{"compound": "Mg2ZnO3", "space_group": "No. 164", "system": "+3% biaxial strain in the (0001) plane, other dimensions held", "method": "HSE03", "theoretical smallest valence-to-conduction band gap at the same k-point [eV]": 4.346}
{"compound": "CuPtPS2", "space_group": "Cmc21", "method": "r2SCAN", "volume per atom [Å³ per atom]": 16.6}
{"compound": "alpha-titanium", "space_group": "No. 194", "system": "-0.8% biaxial strain in the (0001) plane", "method": "PBEsol", "density of states within about 0.2 eV of the Fermi energy [states/eV per atom]": 1.061, "⟨vF⟩ [10⁵ m/s]": 2.761, "Drude ħω_p (rms average over x, y and z) [eV]": 3.922, "free-carrier plasma energy in the ab plane [eV]": 3.852, "c-axis Drude plasma frequency [eV]": 4.057, "directionally averaged resistivity–mean free path product [10⁻¹⁶ Ω m²]": 11.37, "experiment": "unstrained Ti (P63/mmc): plasma energy = 2.52 eV (Drude fit by eye to infrared optical constants)"}
{"compound": "B2 PdBe", "space_group": "Pm-3m", "method": "r2SCAN", "theoretical band gap [eV]": 0.00}
{"compound": "VZrTiN3", "space_group": "No. 107", "method": "PBEsol", "remark": "without LO-TO splitting", "highest Γ-point phonon frequency [1/cm]": 663}
{"compound": "LiBTe2", "space_group": "I-42d", "method": "G0W0 with spin-orbit coupling", "theoretical band gap [eV]": 2.15}
{"compound": "laitakarite (Bi4Se3)", "method": "r2SCAN", "zero-doping thermoelectric power at 300 K common to the two scattering models [μV K⁻¹]": 0}
{"compound": "ZrI2Cl2", "space_group": "No. 65", "method": "PBE", "D_calc [g cm⁻³]": 3.27, "E_compound − E_competing phases [meV atom⁻¹]": 91, "atomisation energy per atom [eV/atom]": 3.65}
{"compound": "Au2HgTl2Bi", "space_group": "No. 42", "method": "PBE", "D_calc [g cm⁻³]": 13.00, "E_compound − E_competing phases [meV atom⁻¹]": 31, "atomisation energy per atom [eV/atom]": 2.15, "electronic DOS g(EF) [per eV per atom]": 0.46}
{"compound": "Sr2CdI6", "space_group": "No. 162", "method": "HSE06", "theoretical band gap [eV]": 3.41}
{"compound": "TbMgNiH4", "space_group": "No. 198", "method": "r2SCAN", "D_calc [g cm⁻³]": 5.60, "E_compound − E_competing phases [meV atom⁻¹]": 110, "electronic DOS g(EF) [per eV per atom]": 0.29}
{"compound": "Pd", "space_group": "Fm-3m", "system": "+2.4% uniaxial strain along [001], other dimensions held", "method": "PET-OMat-S (machine-learned potential)", "elastic strain energy [meV atom⁻¹]": 4.698, "uniaxial stress (tension positive) [GPa]": 3.961}
{"compound": "Mg2Ir", "space_group": "Pnma", "method": "r2SCAN", "D_calc [g cm⁻³]": 8.20, "atomisation energy per atom [eV/atom]": 3.84, "electronic DOS g(EF) [per eV per atom]": 0.38}
{"compound": "Cd13Sb10", "space_group": "P-1", "method": "HSE06", "theoretical smallest direct band-gap energy Eg,dir [eV]": 0.60}
{"compound": "Zr2Co3Si", "space_group": "No. 194", "method": "r2SCAN", "net magnetization [Bohr magnetons per atom]": 0.00}
{"compound": "RaAu2", "space_group": "No. 191", "method": "PBEsol with the coupling to phonons", "Sommerfeld coefficient [mJ/(mol K²)]": 2.44}
{"compound": "Ga2Al5Ge3Sb6", "space_group": "No. 44", "method": "r2SCAN", "D_calc [g cm⁻³]": 4.58, "E_compound − E_competing phases [meV atom⁻¹]": 64, "atomisation energy per atom [eV/atom]": 3.29, "electronic DOS g(EF) [per eV per atom]": 0.25}
{"compound": "Si, doped with 10^19 cm⁻³ Be, grown at 1100 °C", "method": "VASP (PBEsol with hybrid band edges)", "log₁₀ of the valence-band hole concentration in cm⁻³": 17.94, "log10 concentration at the solubility limit (at./cm³)": 17.11, "chemical potential excess over saturation [eV]": 0.307}
{"compound": "TlBiF4", "space_group": "No. 11", "method": "r2SCAN", "D_calc [g cm⁻³]": 8.46, "E_compound − E_competing phases [meV atom⁻¹]": 11, "atomisation energy per atom [eV/atom]": 3.70}
{"compound": "Ga2AlN3", "space_group": "I-4m2", "method": "PBE", "theoretical band gap [eV]": 2.45, "experiment": "Ga2AlN3 (alloy, P63mc): band gap = 4.09 eV (film, photoluminescence peak)"}
{"compound": "Rb4ClF3", "space_group": "No. 221", "method": "PBE", "S-wave velocity of the polycrystalline material [km/s]": 1.838, "Debye temperature (elastic) [K]": 200.2}
{"compound": "CaF2-type nickel disilicide", "system": "at 4 GPa", "method": "PBEsol", "remark": "without LO-TO splitting", "highest Γ-point phonon frequency [1/cm]": 346}
{"compound": "Cu4TiTe4", "space_group": "No. 215", "method": "LAK", "theoretical difference between the direct and fundamental band gaps (LAK) [eV]": 0.04}
{"compound": "Rb2HfS3", "space_group": "No. 12", "method": "PBE", "net magnetization [Bohr magnetons per atom]": 0.00}
{"compound": "paraelectric SbSI", "space_group": "Pnma", "method": "rev-vdW-DF2", "theoretical band gap [eV]": 1.51, "experiment": "band gap = 1.88 eV"}
{"compound": "TaNbSe6", "space_group": "No. 11", "method": "r2SCAN+rVV10", "E_compound − E_competing phases [meV atom⁻¹]": 22, "atomisation energy per atom [eV/atom]": 4.67, "electronic DOS g(EF) [per eV per atom]": 0.23}
{"compound": "HfMoSi4", "space_group": "P4/mmm", "method": "MACE-MPA-0 (machine-learned potential)", "formation energy per atom [eV/atom]": -0.46}
{"compound": "thallous iodide (TlI)", "space_group": "No. 63", "method": "PBEsol", "remark": "without LO-TO splitting", "highest Γ-point phonon frequency [1/cm]": 72}
{"compound": "zhangpeishanite (BaFCl)", "method": "LDA", "volume per atom [Å³ per atom]": 21.7, "experiment": "volume = 23.25 Å³/atom (diffraction)"}
{"compound": "Rb3NaBr4", "space_group": "No. 221", "method": "PET-OMAD-S (machine-learned potential)", "bulk modulus B0 [GPa]": 15}
{"compound": "RbScTiO4", "space_group": "No. 11", "method": "r2SCAN+rVV10", "D_calc [g cm⁻³]": 3.76, "atomisation energy per atom [eV/atom]": 6.30}
{"compound": "α′-Ag3In", "method": "MACE-MPA-0 (machine-learned potential)", "volume per atom [Å³ per atom]": 19.0, "experiment": "volume = 17.79 Å³/atom (diffraction)"}